Within DFT (r2SCAN), a SrZn2As2(10-12) slab in #164 is found to have a surface energy of 0.62 J/m2.

Se on In's site in Cu2InBSe4 in I-4 was studied in r2SCAN with HSE06 band edges, where its zero phonon line (hole capture at charge -1) equals 0.92 eV, its relaxation energy (hole capture at charge -1) equals 0.31 eV, its mean phonon energy (hole capture at charge -1) equals 7 meV, its lower bound on the Huang Rhys factor (hole capture at charge -1) equals 42.5, its classical barrier to nonradiative capture (hole capture at charge -1) equals 0.30 eV and its emission peak if radiative (hole capture at charge -1) equals 0.61 eV.

Within DFT (r2SCAN), Li3Mg13 in #38 is found to have a states at the Fermi level of 0.34 per eV per atom.

L10 MnPd was studied in r2SCAN+DMFT at 600 K with a fixed double counting, paramagnetic, where its paramagnet's gap by DMFT equals 0.0 eV, its largest instantaneous local moment along one axis by DMFT equals 3.99 μB and its paramagnet's largest lasting local moment along one axis by DMFT equals 3.90 μB.

Ba2ZrO4 in #55 was studied in r2SCAN shifted to the HSE06 gap, where its refractive index at long wavelengths equals 1.99, its electronic permittivity equals 3.95, its refractive index at 589 nm equals 2.03, its birefringence at long wavelengths equals 0.045, its birefringence at 589 nm equals 0.050 and its Abbe number equals 36.

Free carriers (electrons) in La3SnO6 in #36 was studied in r2SCAN + SOC (remark: The undoped crystal's own electrons and holes change the coefficient by 10 μV/K or more up to 10²⁰ per cm³ at 300 K, up to 10²⁰ at 600 K and up to 10²¹ at 900 K, and the second set's often at heavier doping and lower temperature too. Those values, of which some even have their sign reversed, hang on the overlap, and on giving electrons and holes the same relaxation time. r2SCAN can close a real gap. HSE06 gives these bands no gap), where its Seebeck coefficient at 900 K (doping 1e+18 per cm³) equals 1 μV/K, its Seebeck coefficient at 900 K (doping 1e+19 per cm³) equals 1 μV/K, its Seebeck coefficient at 900 K (doping 1e+20 per cm³) equals 1 μV/K and its Seebeck coefficient at 900 K (doping 1e+21 per cm³) equals 7 μV/K.

Mg3Zn2Te5 in #119 (under uniaxial strain of +2.25% in the [001] direction) was studied in DFT (LDA), where its volume equals 30.8 Å³/atom.

As measured, Mo2C (Pbcn) has a shear modulus of 139 GPa (ultrasonic pulse-echo), a Poisson's ratio of 0.264 (ultrasonic pulse-echo) and a bulk modulus of 307 GPa (by high-pressure x-ray diffraction). As measured, Mo2C (phase not stated) has a Young's modulus of 540 GPa and a density of 9.18 g/cm³ (directly measured density). Within DFT (r2SCAN), molybdenum hemicarbide in #166 is found to have a shear modulus of 115 GPa, a Young's modulus of 305 GPa, a Poisson ratio of 0.32, a density of 9.13 g/cm³, a hydrostatic bulk modulus of 287 GPa and a universal anisotropy index of 0.58.

Within r2SCAN+rVV10, a Ni3Se2(11-20) [R32]/HfO2(110) [Pca21] junction, coincidence cell 2 (remark: this method failed a lab check: work of separation) is found to have a work of separation of 1.86 J/m².

Within DFT (r2SCAN), Zr2Pd2Cu in #127 is found to have a mean Bader charge (Zr) of 1.66 e, a mean Bader charge (Pd) of -1.45 e and a mean Bader charge (Cu) of -0.43 e.

CaMg(PO4)F in C2/c was studied in DFT (r2SCAN), where its highest polar longitudinal frequency equals 1117 cm-1.

RaTiSi2O7 in P-1 was studied in DFT (r2SCAN), where its energy above hull equals 14 meV/atom, its cohesive energy equals 6.42 eV/atom, its density equals 4.84 g/cm³ and its formation energy with spin-orbit coupling equals -3.201 eV/atom.

Within r2SCAN+rVV10, C8H6N3NaO2 in #15 is found to have an energy of formation of -0.28 eV/atom.

BaPt in #194 was studied in DFT (r2SCAN), where its plasma energy equals 2.3 eV, its root mean square Fermi speed equals 0.53 ×10⁶ m/s, its states of both spins at Fermi level equals 0.23 per eV per atom, its electron phonon coupling lambda equals 0.13, its transport electron phonon coupling equals 0.13 and its phonon energy below which half of the transport coupling lies equals 7.4 meV.

Within DFT (r2SCAN), La6FeTl2 in #12 is found to have a net moment of 0.00 μB/atom.

Within DFT (r2SCAN), Mg7Ga in #139 is found to have an electrons per atom (filled shells, Ga 4s) of 1.7, a band centre from the Fermi level (filled shells, Ga 4s) of -6.11 eV, an electrons per atom (filled shells, Ga 4p) of 3.7 and a band centre from the Fermi level (filled shells, Ga 4p) of -2.47 eV.

When Mg2Al4Si5O18 (Cccm) is measured, the volume is 13.37 Å³/atom (diffraction). Mg2Al4Si5O18 in #1 was studied in DFT (r2SCAN), where its volume equals 13.4 Å³/atom.

Within DFT (r2SCAN), Hf2Pt9Zn in #123 is found to have a plasma frequency of 3.49 eV, a rms Fermi velocity of 3.76 ×10⁵ m/s, a resistivity times mean free path of 17.8 ×10⁻¹⁶ Ω m², a lowest plasma frequency of 3.28 eV, a highest plasma frequency of 3.59 eV and a resistivity times mean free path along best axis of 16.4 ×10⁻¹⁶ Ω m².

Ta3VGe2C2 in #156 was studied in DFT (r2SCAN), where its colour CIELAB (L*) equals 76, its colour CIELAB (a*) equals 0.00, its colour CIELAB (b*) equals 1 and its colour CIELAB (C*) equals 1.

Within DFT (r2SCAN), Ba3AgSbO6 in #167 (evaluated at temperature T = 300 K) is found to have a lattice thermal conductivity within one 100 nm grain (a) of 1.3 W/(m K), a lattice thermal conductivity within one 100 nm grain (b) of 1.3 W/(m K) and a lattice thermal conductivity within one 100 nm grain (c) of 2.0 W/(m K).

LiSiBO4 in I-4 was studied in DFT (r2SCAN), where its powder d equals 0.38 pm/V, its largest d with pump and harmonic polarised alike equals 0.52 pm/V and its Miller ratio equals 0.091 pm/V.

Y2Ni3AlGe4 in P-4m2 was studied in DFT (r2SCAN), where its energy of formation equals -0.69 eV/atom.

Fe12Cu2Al37 in #8 was studied in DFT (r2SCAN), where its energy of formation equals -0.23 eV/atom.

CaPbMo2O8 in #82 was studied in DFT-PBEsol, where its hole mass (harmonic mean over directions) equals 1.848 m_e.

Within r2SCAN+rVV10 shifted to the HSE06 gap, Na3LaPu2Se6 in #12 is found to have a calculated onset above band gap of 0.61 eV, an onset of direct absorption at 10 per μm of 3.55 eV, a direct absorption at 589 nm of 0.00 per μm and an efficiency of an ideal solar cell 0.5 μm thick by direct absorption of 9.8 %.

Sn-119 Mossbauer data on Mg2InSn2 in #127 was studied in DFT (r2SCAN), where its isomer shift against CaSnO3 or SnO2 (Sn) equals 2.40 mm/s, its quadrupole splitting (Sn) equals 1.15 mm/s, its field gradient Vzz (Sn) equals -13.2 ×10²¹ V/m² and its field gradient's asymmetry (Sn) equals 0.57.

Ba2LaTaO6 in #225 was studied in hybrid DFT (HSE06), where its lowest optical phonon at the zone centre (negative if imaginary) equals -142.1 cm⁻¹.

A substitutionally disordered alloy of PtPdAl3 in #164 was studied in DFT (r2SCAN), where its mixing energy equals -1.6 meV/atom, its interaction parameter equals -0.016 eV per shared site, its density equals 7.98 g/cm³ and its volume above Vegard's law equals 0.0 %.

Ca2Cu15Ga2 in #166 was studied in DFT (r2SCAN), where its mean interband ε2 from 800 to 2500 nm equals 55.

NaSrAuHgAs2 in Pmma was studied in DFT-PBEsol, where its bulk modulus equals 47 GPa.

molybdenum nickel boride in #71 was studied in DFT (r2SCAN), where its phonon energy below which half of the resistivity at 77 K lies equals 24 meV.

Within DFT (r2SCAN), Ru2GaAl in #225 is found to have a colour CIELAB (L*) of 60, a colour CIELAB (a*) of 18, a colour CIELAB (b*) of -14 and a colour CIELAB (C*) of 23.